HSE run on tetragonal LuAgO [P4/nmm] finished: volume = 17.9 Å³ per atom
r²SCAN+U run on Mg2VO3 [Immm], at 600 K finished: lattice thermal conductivity (a) = 17 W/(m K), lattice thermal conductivity (b) = 15 W/(m K), lattice thermal conductivity (c) = 14 W/(m K)
HSE run on tetragonal Li₃La₂BiTe₂O₁₂ [I4₁22] finished: calculated band gap = 4.67 eV
HSE06 + SOC run on cubic MgCd₇Te₈ [F-43m], p-type carriers finished: Seebeck coefficient at 600 K (doping 1e+18 per cm³) = 567 μV/K, Seebeck coefficient at 600 K (doping 1e+19 per cm³) = 370 μV/K, Seebeck coefficient at 600 K (doping 1e+20 per cm³) = 185 μV/K, Seebeck coefficient at 600 K (doping 1e+21 per cm³) = 57 μV/K
r²SCAN run on orthorhombic La₂NiGaSi₂ [Imm2] finished: volume = 21.5 Å³ per atom
r²SCAN+rVV10 run on BaSrCuZn [R3m] finished: interband ε2 (0.5 eV) = 55, interband ε2 (0.75 eV) = 44, interband ε2 (1 eV) = 35, interband ε2 (1.25 eV) = 27, interband ε2 (1.5 eV) = 16, interband ε2 (2 eV) = 6.2
GGA-PBEsol run on tetragonal Nb₄VCo₅ [P4/mmm] finished: lattice constant a = 2.757 Å, lattice constant c = 17.28 Å, density = 9.066 g/cm³, mean distance to the nearest neighbour = 2.561 Å
DD-RSH-CAM run on NASICON-type RbSn₂(PO₄)₃, hydrogen at an interstitial site (Hᵢ) finished: transition level above valence band (+1/-1) = 6.33 eV, transition level below conduction band (+1/-1) = 1.99 eV
PBEsol, harmonic run on BaV2O6 [C222] finished: lowest optical phonon at Γ (negative if imaginary) by PBEsol = -28 cm⁻¹, highest phonon at Γ without the LO shift by PBEsol = 984 cm⁻¹, lowest phonon among the waves that double the cell (negative if imaginary) by PBEsol = -37 cm⁻¹, most imaginary phonon (negative, or 0 if there is none) by PBEsol = -37 cm⁻¹, top of the phonon spectrum by PBEsol = 1016 cm⁻¹
HSE run on rhombohedral Ga₅N₂As₃ [R3m], at 3 GPa finished: volume = 17.5 Å³ per atom
r²SCAN run on In2IrO5 [Cc] finished: formation energy = -1.43 eV per atom
r²SCAN run on orthorhombic YBi₃V₄O₁₆ [C222] finished: mean Bader charge (Y) = 2.33 e, mean Bader charge (Bi) = 2.16 e, mean Bader charge (V) = 2.26 e, mean Bader charge (O) = -1.11 e
r²SCAN+rVV10 run on SrZn3Sb3 [P63/m] finished: resistivity times mean free path along worst axis = 57.1 ×10⁻¹⁶ Ω m²
the RPA on formation and cohesion (on r²SCAN's orbitals) run on PdSnF6 [R-3] finished: cohesive energy by the RPA = 3.51 eV per atom
r²SCAN run on rhombohedral Pt₄SiP [R-3m] finished: density of states within about 0.2 eV of the Fermi level = 0.736 states/eV per atom, Drude plasma energy (mean over directions) = 5.801 eV, Drude plasma energy (in the basal plane) = 5.786 eV, Drude plasma energy (along c) = 5.830 eV, resistivity times mean free path, ρλ (mean over directions) = 8.239 10⁻¹⁶ Ω m², resistivity times mean free path, ρλ (in the basal plane) = 8.225 10⁻¹⁶ Ω m²
HSE06 + SOC run on Hg0.5Mg0.5S/Hg0.125Zn0.875Se on InP(001) finished: electron barrier from the first layer into the second = 0.377 eV, hole barrier from the first layer into the second = -0.683 eV, calculated first layer's gap = 1.959 eV, calculated second layer's gap = 1.653 eV
HSE run on tetragonal MgZn₄Se₅ [I-4m2] finished: lowest optical phonon at the zone centre (negative if imaginary) = 49.15 cm⁻¹
r²SCAN run on orthorhombic V₃Rh₂Ir [Ima2] finished: net spin moment (with spin-orbit coupling) = 0.82 μB per formula unit
r²SCAN run on tetragonal Ag₅Au₄Zn₄ [I4/m] finished: states at Fermi level with spin-orbit coupling = 0.25 per eV per atom
r²SCAN+rVV10 run on RbIO₃(11-20) (R3m) on a SnO₂(110) (P4₂/mnm) substrate finished: work of separation = 0.806 J/m², shortest distance across = 2.07 Å, interface dipole = -1.09 eV
DFT-LDA run on cubic ScAgSn [F-43m] (remark: doubtful: it includes the strain energy of another functional's geometry) finished: formation energy = -0.49 eV per atom
r²SCAN run on orthorhombic La₃Cu₉Zn₂ [Immm] finished: absorption of a small sphere in water (400 to 700 nm) = 21 μm²/μm³, absorption of a small sphere in water (700 to 1350 nm) = 4.6 μm²/μm³
GAM run on monoclinic RbCl₂F [Cm], (010) surface plane, 11.5 Å film finished: calculated smallest direct gap = 2.865 eV
r²SCAN run on orthorhombic La₆Cu₅Ga [Cmmm] finished: unscreened plasma energy of free electrons = 3.62 eV, least unscreened plasma energy over polarisations = 3.50 eV, lowest plasmon = 11.38 eV, plasmonic quality −ε1/ε2 at 633 nm = 0.18, sunlight absorbed by an opaque piece = 40 %, daylight through a 10 nm film = 27 %
r²SCAN run on orthorhombic MgPt₃O₆ [Cmmm] finished: electron effective mass = 2.20 electron masses
HSE run on monoclinic lithium metatantalate (LiTaO₃) [C2/m] finished: calculated band gap = 5.17 eV; vs experiment: LiTaO3 (R3c): band gap = 4.53 eV (powder, diffuse reflectance)
HSE run on monoclinic Bi₂MgO₄ [C2/m], lithium substitutional on magnesium (Li_{Mg}) (remark: further charges may be stable) finished: transition level above valence band (+1/-1) = 0.43 eV, transition level below conduction band (+1/-1) = 2.80 eV
r²SCAN run on rhombohedral LaMg₆Ag [R-3m] finished: unscreened plasma energy of free electrons = 3.93 eV, least unscreened plasma energy over polarisations = 3.69 eV, lowest plasmon = 10.70 eV, plasmonic quality −ε1/ε2 at 633 nm = 0.76, sunlight absorbed by an opaque piece = 30 %, daylight through a 10 nm film = 20 %
r²SCAN run on tetragonal Ni₄Pt [I4/m] finished: highest phonon frequency = 273 cm-1, mean phonon frequency = 185 cm-1, Debye temperature of the mean phonon frequency = 355 K, widest phonon gap = 0 cm-1, zero point energy = 34.4 meV/atom, isochoric specific heat at 298 K = 0.270 J/(g K)
r²SCAN run on hexagonal Mg₃Pd₂AuGa₃ [P-62m] finished: states at the Fermi level per eV per atom of its element (Pd 4d) = 0.16, states at the Fermi level per eV per atom of its element (Au 5d) = 0.087, states at the Fermi level per eV per atom of its element (Ga 4s) = 0.083, states at the Fermi level per eV per atom of its element (Ga 4p) = 0.47
PET-OMAD-S (machine-learned potential) run on tetragonal platinum(IV) fluoride (PtF₄) [I4₁md] finished: volume = 13.1 Å³ per atom; vs experiment: PtF4 (Fdd2): volume = 12.71 Å³/atom (293 K, diffraction)
GGA-PBEsol run on B2 rhodium aluminide [Pm-3m], cobalt substitutional on rhodium (Co_{Rh}), 1 in 16 finished: substitution energy = 1.09 eV